Simulation summary

According to HSE06, MnPo (No. 216) has a theoretical minimum direct band gap of 2.18 eV.
According to HSE06, Tl3ErTm2Te6 (No. 12) (remark: 4f levels left out) has a theoretical minimum direct band gap of 1.49 eV, a theoretical Eg^SOC of 0.83 eV and a theoretical smallest same-k valence-to-conduction gap with SOC of 1.23 eV.
According to HSE06, LiZrPtTl (No. 216) has a theoretical minimum direct band gap of 2.08 eV, a theoretical Eg^SOC of 1.31 eV and a theoretical smallest same-k valence-to-conduction gap with SOC of 2.05 eV.
According to r2SCAN, K3CuO3 (P-1) has a theoretical minimum direct band gap of 1.52 eV.
According to HSE06, YInV2O8 (No. 119) has a theoretical minimum direct band gap of 4.17 eV and a theoretical Eg^SOC of 4.17 eV.
At the r2SCAN+U level, CsBaPuO4 (No. 107) shows a theoretical minimum direct band gap of 1.72 eV and a theoretical Eg^SOC of 1.49 eV.
According to HSE06, ZnTaO3 (P-1) has a theoretical minimum direct band gap of 2.95 eV.
At the HSE06 level, rock-salt CsBr (No. 225) shows a theoretical minimum direct band gap of 5.57 eV, a theoretical Eg^SOC of 5.39 eV and a theoretical smallest same-k valence-to-conduction gap with SOC of 5.39 eV. As measured, CsBr (Pm-3m) has a band gap of 7.3 eV and a band gap of 7.3 eV.
According to r2SCAN, Li2PaMoO6 (No. 2) has a theoretical minimum direct band gap of 0.39 eV and a theoretical Eg^SOC of 0.36 eV.
According to r2SCAN0, α-SrSiO3 (No. 15) has a theoretical minimum direct band gap of 7.61 eV.
At the HSE06 level, Be3ScN3 (P63/mmc) shows a theoretical minimum direct band gap of 3.61 eV.
At the HSE06 level, Cs2LiBiF6 (No. 225) shows a theoretical minimum direct band gap of 6.85 eV and a theoretical Eg^SOC of 4.96 eV.